First-principles data

SrAl2S4 (Cccm) was studied in an estimate of Ce³⁺'s light (PBEsol ΔSCF and a learned potential's force constants, scaled to measurement), where its estimated Ce³⁺ 5d→4f emission energy equals 3.11 eV.